Computed values

Crystal, Space group, Case, Functional, Remark, Result, experiment
tin telluride, Cmcm, -, r2SCAN+rVV10, -, bulk over shear modulus 1.60; longitudinal sound speed 2.94 km/s; transverse sound speed 1.72 km/s; mean sound speed 1.90 km/s; Debye temperature 179 K; minimum lattice thermal conductivity 0.35 W/(m K), "SnTe (Fm-3m): longitudinal speed of sound = 3.23 km/s (298 K), transverse speed of sound = 1750 m/s, or 1.75 km/s (ultrasonic pulse echo), mean speed of sound = 2.066 km/s (polycrystal, 295 K, ultrasonic pulse-echo), Debye temperature = 130 K (approximate)"
Cs2LiAg3F6, C2, -, BLYP, doubtful: it includes the strain energy of another functional's geometry, formation energy -1.9 eV per atom, -
La2OS2, Cmc21, -, r2SCAN, -, "rms displacement at 298 K (La, a) 0.072 Å; rms displacement at 298 K (La, b) 0.088 Å; rms displacement at 298 K (La, c) 0.087 Å; rms displacement at 298 K (O, a) 0.079 Å; rms displacement at 298 K (O, b) 0.103 Å; rms displacement at 298 K (O, c) 0.111 Å", -
Rb2PbZnO4, I-4, -, r2SCAN, -, electron effective mass 0.43 electron masses, -
La5InSe8, I-4, -, r2SCAN and r2SCAN+rVV10, -, largest Pockels coefficient 1.00 pm/V; largest n3r 29.1 pm/V; largest n3r over the permittivity along the field 1.22 pm/V, -
glassy (SnO2)0.455(Ga2O3)0.198(ZnO)0.347, -, -, r2SCAN with HSE06's shift, a learned potential made the glass, refractive index at 633 nm 2.009, -
Bi4Cu4S9, Pnma, "substitutional N on the S site (N_S), site 4c at 0.19 0.25 0.25, in the growth that favours it most", r2SCAN with HSE06 band edges, -, formation energy with Fermi level in mid gap 2.69 eV, -
BaMg2P2O8, R-3, -, r2SCAN+D4, -, volume 12 Å³ per atom, -
Mg8LaZn4, I4/mmm, "neutral vacant Mg site (Va_Mg) (12-fold site), 52-atom cell", r2SCAN+SOC, -, density of states within about 0.4 eV of the Fermi level 0.383 states/eV per atom, -
sphene (calcium titanium silicate), C2/c, -, r2SCAN, -, electron Frohlich coupling 4.67; electron polaron binding 375 meV; hole Frohlich coupling 5.60; mean longitudinal polar phonon 76 meV, -
YSc3, Pmmn, -, r2SCAN, -, field gradient Vzz (Y) -0.52 ×10²¹ V/m²; field gradient's asymmetry (Y) 0.90, -
Sc2SnO2(105) surface, I4/mmm, -, r2SCAN, -, surface energy 1.1 J/m², -
BaZnCr2O8, R-3, at 300 K, r2SCAN, -, median free path (heat carriers) 12 nm; median speed (heat carriers) 2.2 km/s; median lifetime (heat carriers) 4.4 ps, -
Mg4Pt2PdAu, R-3m, "substitutional Cu on the Pt site (Cu_Pt), 1 in 8", r2SCAN+SOC, doubtful: it includes the strain energy of another functional's geometry, substitution energy 1.6 eV, -
MnCoPtAl, F-43m, -0.5% biaxial strain in the (110) plane, PBEsol, -, "orbital moment of the most magnetic element 0.028 μB; energy relative to the unstrained cell 0.803 meV/atom; mean in-plane stress, positive in tension -1.925 GPa", -
strontium aluminum niobate, Fm-3m, substitutional Li on the Sr site (Li_Sr), r2SCAN with HSE06 band edges, -, transition level above valence band (0/-1) 0.43 eV; transition level below conduction band (0/-1) 4.08 eV, -
Ag4(SO4)Te, P213, -, r2SCAN, -, strongest infrared line 1020 cm-1; strongest infrared line's intensity 1612 km/mol; total infrared intensity 5163 km/mol; highest polar longitudinal frequency 1139 cm-1, -
Co2Ni5Pd2, C2/m, -, r2SCAN, -, states at the Fermi level per eV per atom of its element (Co 3d) 0.89; states at the Fermi level per eV per atom of its element (Ni 3d) 0.84; states at the Fermi level per eV per atom of its element (Pd 4d) 0.38, -
V2RhIr, P4/mmm, -, r2SCAN, -, magnetic moment 0.0 μB per atom, -
TiNb3O6, R-3, -, r2SCAN+U, -, quadrupole coupling size (Nb) 52.4 MHz; highest NQR line (Nb) 8.10 MHz, -
Sr2SeBr2, C2/m, -, HSE06+D3, -, lattice constant a 4.486 Å; lattice constant c 29.88 Å; density 3.962 g/cm³; mean distance to the nearest neighbour 3.058 Å; mean distance from Se to its 6 nearest neighbours 3.149 Å, -
NbMn2B4, Immm, -, r2SCAN, -, elastic constant (C44) 212 GPa; elastic constant (C55) 206 GPa; elastic constant (C66) 233 GPa, -
Hf7TiO16(01-1) surface, P-1, terminated by 2 O over 2 O and HfTiO2, r2SCAN, -, tensile surface stress averaged over directions -0.2 N/m, -
BaCuZn2F8, P-1, -, r2SCAN+U, -, calculated band gap 2.9 eV, -
CaGd2Al4SiO12, I41/acd, -, "r2SCAN+U, at the ground state's structure", -, estimated depth of Ce³⁺'s 5d level below the conduction band 0.55 eV, -
MnPt5, P-62m, -, r2SCAN, -, nearest neighbours (Pt–Pt) 2.76 Å; nearest neighbours (Mn–Pt) 2.77 Å, -
hexagonal FeInO3, P63/mmc, -, r2SCAN+U, -, energy above hull 11 meV/atom; density 6.14 g/cm³, -
Na2BrI, R-3m, -, LDA, -, energy relative to the Imma structure -6.69 meV/atom, -
Nb (110) deposited on SnO2 (100), -, -, r2SCAN+rVV10, the interface didn't stay intact, spacing 1.09 Å, -
Co4Ni2Rh3, C2/m, -, r2SCAN, -, log moment slope with log volume 0.97; hydrostatic bulk modulus 206 GPa, -
Mn3AlC, Pm-3m, -, r2SCAN, without LO-TO splitting, highest zone-center phonon 698 cm⁻¹, -
Zr2TiAl3, P63/mmc, "neutral Al-on-Zr antisite, 36-atom cell, from the pure elements", r2SCAN, -, formation energy 1.0 eV, -